Computed values

MS2 run on D024 HfPd₃ finished: ΔH_f = -0.9 eV/atom [lab value: formation enthalpy = -354 kJ/mol]
r2SCAN run on LiSi (I4₁/a, no. 88) finished: ΔH_f = -0.2 eV/atom [lab value: formation enthalpy = -37 kJ/mol (at 298 K, from hydrogen sorption equilibria)]
PBEsol run on BaPb₃Mg₂F₁₂ (Amm2, no. 38) finished: ΔH_f = -3.0 eV/atom
r2SCAN run on NiAuSn (P6₃/mmc, no. 194) finished: ΔH_f = 0.2 eV/atom
r2SCAN+U run on NiGeO₄ (I4₁md, no. 109) finished: ΔH_f = -1.2 eV/atom
PBEsol+D3 run on ordered Mg₀.₂₅Hg₀.₇₅Se₀.₁₂₅S₀.₁₂₅Te₀.₇₅ (Pm, no. 6) (remark: doubtful: it includes the strain energy of another functional's geometry) finished: ΔH_f = -0.3 eV/atom
r2SCAN run on MgSc₃Hf₂N₆ (C2/m, no. 12) finished: ΔH_f = -2.0 eV/atom
PBEsol run on CaHfNb₂O₈ (I-4m2, no. 119) finished: ΔH_f = -3.0 eV/atom